{"compound": "CsWF7", "space_group": "No. 205", "method": "r2SCAN", "remark": "without LO-TO splitting", "highest Γ-point phonon frequency [1/cm]": 698}
{"compound": "Cu2V2O7", "space_group": "C2/c", "experiment": "Cu2V2O7 (Fdd2): Néel temperature = 35 K (from the magnetisation, on a polycrystal)", "method": "r2SCAN", "Néel transition temperature [K]": 69, "magnetic transition temperature (MFA) [K]": 234, "Weiss constant θ [K]": -239, "magnon band width [meV]": 165, "maximum magnon velocity v_max [km s⁻¹]": 80}
{"compound": "Ba3Al2N4", "space_group": "No. 15", "method": "r2SCAN", "vibrational free energy at 50 K [meV/atom]": 57, "vibrational free energy at 100 K [meV/atom]": 54, "vibrational free energy at 200 K [meV/atom]": 40, "vibrational free energy at 298 K [meV/atom]": 18, "vibrational free energy at 600 K [meV/atom]": -87, "vibrational free energy at 1000 K [meV/atom]": -283}
{"compound": "Ba2Sr2Fe4O11", "space_group": "No. 65", "system": "temp. 300 K", "method": "r²SCAN+U", "cubic force at classical thermal amplitudes (% of harmonic)": 17, "four-phonon scattering as a percentage of all scattering of heat-carrying phonons": 7, "coherence contribution to lattice thermal conductivity in percent": 16}